Calculated properties

theta-alumina, V(Al)-N(O) by HSE06 (remark: N_O–v_Al(-3) may not be converged; N_O–v_Al(-4) may not be converged; N_O–v_Al can rearrange into a lower defect) => transition level ε(3-/4-) measured from the VBM 3.94 eV, transition level ε(3-/4-) measured down from the CBM 2.63 eV
orthorhombic vanadyl arsenate (VO(AsO4)) [Pnma, #62] by r2SCAN+rVV10 => crystal density 3.90 g/cm^3, E_hull (compound itself excluded from the hull) 8 meV per atom, E_coh per atom 5.07 eV atom⁻¹
monoclinic W2TaC2 [C2/m, #12] by SG4 => volume 11.8 A^3/atom
triclinic Zn4Cd2Se4STe [P1, #1] by r2SCAN+D3(BJ)-ATM => harmonic average of the effective mass of holes over crystal directions 0.317 m0
hexagonal tantalum disilicide, dilute limit of Mo doping by r²SCAN (remark: it replaces Ta) => dissolution energy at saturation 0.26 eV, solute misfit volume -3.1 Å³ per solute atom, maximum binding energy between the solute and a neighbouring vacancy 0.18 eV
CuMoSbO6 [P42nm] by r2SCAN+U => average partial charge on copper by Bader partitioning 1.31 e, average partial charge on molybdenum by Bader partitioning 2.71 e, average partial charge on antimony by Bader partitioning 3.08 e, average partial charge on oxygen by Bader partitioning -1.18 e
orthorhombic Dy2PbS4 [Pnma, #62] by HSE06 => volume 24.7 A^3/atom
PdAl7 [Cmcm] by r²SCAN => shortest Pd–Al distance 2.62 angstrom, Al–Al nearest-neighbor distance 2.73 angstrom
ScHfIrZn [F-43m] by r²SCAN => reflectance dip wavelength 520 nm, dip reflectance 33 %
trigonal GaBiTeO6 [P312, #149], V(Bi) center, under the most favorable growth conditions for the defect by r2SCAN with HSE06 band edges => E_f(q = +1, EF = E_VBM) 6.17 eV, E_f(q = -2, EF = E_VBM) 7.57 eV, E_f(q = -3, EF = E_VBM) 8.30 eV
orthorhombic AlCa2F7 [Pnma, #62] by r²SCAN => crystal density 3.12 g/cm^3, E_hull (compound itself excluded from the hull) 1 meV per atom, E_coh per atom 5.48 eV atom⁻¹
orthorhombic NiPt(NH3)4(C2O4)2·4H2O [I222, #23] by r2SCAN+U+rVV10 => average partial charge on nitrogen by Bader partitioning -1.12 e, average partial charge on hydrogen by Bader partitioning 0.53 e, average partial charge on nickel by Bader partitioning 1.40 e, average partial charge on platinum by Bader partitioning 0.71 e, average partial charge on carbon by Bader partitioning 1.74 e, average partial charge on oxygen by Bader partitioning -1.27 e
orthorhombic URhTlS3 [Cmcm, #63] by r²SCAN => density of states at the Fermi level with spin-orbit coupling 0.57 per eV per atom
R3m InSe(0001) on R-3m Bi2Te3(0001) by r2SCAN+rVV10 => ideal work of separation (W_sep) 0.22 J m-2, shortest distance across the interface 3.57 angstrom, interfacial dipole shift 0.01 eV
Si(100) deposited on GaSb(100) by r2SCAN+rVV10 with HSE06 band edges => valence band offset (film relative to the substrate) -0.39 eV, conduction band offset (film relative to the substrate) 0.11 eV; vs measured: the interface of Si with GaSb: valence band offset = 0.05 eV (Si's edge is the higher, (110) face, amorphous Si on GaSb(110), staggered gaps, photoemission), conduction band offset = 0.49 eV (in size, (110) face, amorphous Si on GaSb(110), staggered gaps, photoemission)
monoclinic CsGeVI6 [C2, #5] by r2SCAN+U+rVV10 shifted to the HSE06 gap => n(589 nm) at 22° from c 2.33, principal refractive index at 589 nm (22° from a) 2.37, nb(589 nm) 2.39
monoclinic TlRbAsS3 [C2/m, #12] by r2SCAN+rVV10 => Rb-site Vzz 0.77 ×10²¹ V/m², asymmetry parameter η of the Rb EFG tensor 0.74, absolute value of eQV_zz/h at the rubidium nucleus 2.48 MHz, highest Rb NQR frequency 1.35 MHz, Tl-site Vzz 13.4 ×10²¹ V/m², asymmetry parameter η of the Tl EFG tensor 0.82
tetragonal Cu2YB2C [I4/mmm, #139] by r²SCAN => 4d orbital population per Y atom (occupied states) 1.9, occupied Y 4d band center relative to the Fermi level -3.71 eV, 3d orbital population per Cu atom (occupied states) 9.6, occupied Cu 3d band center relative to the Fermi level -3.57 eV, 2p orbital population per B atom (occupied states) 2.7, occupied B 2p band center relative to the Fermi level -4.45 eV
hexagonal Bi2SnZr6(11-20) slab [P-62m, #189], 2 Zr termination above SnBi2 by r²SCAN => E_vac − EF 3.32 eV
cubic lead metasilicate (PbSiO3) [Pm-3m, #221], (001)-plane biaxial strain: -3% by r²SCAN => mean high-frequency relative permittivity 5.468, isotropically averaged refractive index n(λ → ∞) 2.338, signed birefringence (nε − nω) -0.028; vs measured: unstrained PbSiO3 (alamosite, P2/c): size of the birefringence = 0.021 (single crystal, at 589 nm); unstrained PbSiO3 (monoclinic): refractive index = 1.961 (at 589 nm, single value)
Nb9Te8 [P1] by r²SCAN => elastic stiffness constant C45 -3.2 GPa, elastic stiffness constant C46 -11.4 GPa
monoclinic Ga4Pd2Ca3 [C2/m, #12] by r²SCAN => imaginary dielectric function ε2 (interband only) at 3 eV 6.5, imaginary dielectric function ε2 (interband only) at 5 eV 5.0
ZnNi4O5 [Immm] by r2SCAN+U (remark: without LO-TO splitting) => top zone-centre optical mode 538 cm^-1
hexagonal cuprous ferrite by r2SCAN+U => magnetization 0.00 T, energy gain of the FM state over the most stable alternative spin configuration -12 meV per magnetic atom; vs measured: CuFeO2 (delafossite, rhombohedral, R-3m): saturation moment per atom = 1.25 μB (powder, in a saturating field, 8 K, pulsed-field magnetization)